Simulation summary

orthorhombic Ba2BiInS5 in Cmc21, No. 36, geometry from r2SCAN plus rVV10 nonlocal correlation by B3LYP => calculated band gap 2.6 eV [measured: band gap = 1.55 eV (UV-vis-NIR optical absorption)]
tetragonal Zr2RuZn in P4/mmm, No. 123 by DFT (r2SCAN) => calculated band gap 0.0 eV
trigonal ordered Cd3BeSe2.5Te1.5 in P3m1, No. 156 by r2SCAN0 => calculated band gap 1.9 eV
rhombohedral Rb3Bi3SnS8 in R-3m, No. 166 by hybrid DFT (HSE06) => calculated band gap 1.9 eV
trigonal ordered Al0.875In0.125P in P-3m1, No. 164 by DFT (PBEsol) => calculated band gap 0.0 eV
triclinic AuO(OH) in P-1, No. 2 by hybrid DFT (HSE06) => calculated band gap 2.4 eV
monoclinic Ni3O(OH)4 in C2/m, No. 12 by r2SCAN+U => calculated band gap 2.9 eV
tetragonal WCu2In in P4/mmm, No. 123, lattice fixed to that of WIr2In by DFT (r2SCAN) => calculated band gap 0.0 eV
tetragonal La2Ni4GeP3 in P4mm, No. 99 by DFT (r2SCAN) => calculated band gap 0.0 eV
tetragonal NaAlTe2 in I-42d, No. 122 by HSE06+D3 => calculated band gap 3.1 eV
monoclinic La6Sb3PSe2 in C2/m, No. 12 by DFT (r2SCAN) => calculated band gap 0.0 eV
Xe in Fm-3m by GW (G₀W₀@PBEsol) => calculated band gap 9.4 eV [measured: Xe (fcc, Fm-3m): band gap = 9.3 eV]